First-principles data

crystal, space group, case, method, remark, result, measured
CsRbAuCl, R3m, -, r2SCAN+rVV10, -, conduction-band effective mass parallel to the ab plane 0.50 m_0; electron effective mass along the c axis 0.39 m_0, -
Nb3Mo4Cu, I4/mmm, -, HSE12, without LO-TO splitting, highest-frequency Γ mode without LO–TO splitting 260 cm⁻¹, -
Fe3Si, Fm-3m, "-3.6% uniaxial strain along [110], other dimensions held", r2SCAN+rVV10, -, density of states within about 0.2 eV of the Fermi energy 0.686 states/eV per atom; mean carrier speed at the Fermi energy 4.096 10⁵ m/s; near-E_F spin polarization -32.45 %; maximum local spin moment 2.630 μ_B; longitudinal stress in uniaxial tension (+) or compression (−) -13.37 GPa, "unstrained Fe3Si (DO3 ordered, Fm-3m): ordered moment = 1.35 μB (for Fe, polarized neutron diffraction)"
NiO2 (nickel(IV) oxide), P63mc, -, PBEsol+DMFT, -, largest lasting magnetic moment of any d shell in the paramagnetic regime 0.000 μ_B; largest equal-time local magnetic moment of any d shell 1.196 μ_B, -